Calculated properties

Task: estimate the HSE06@PBE result for mercury thioindate (space group I4̄).
Answer: theoretical smallest direct gap 1.999 eV
Experimentally, HgIn2S4 (Fd-3m) has a smallest direct gap of 1.75 eV (optical reflection).

Task: estimate the r2SCAN+rVV10 result for the InP(110)/Ba₄Ta₂O₉(101̄0) interface.
Answer: work of separation 0.713 J/m², shortest distance across 2.14 Å and interface dipole 2.04 eV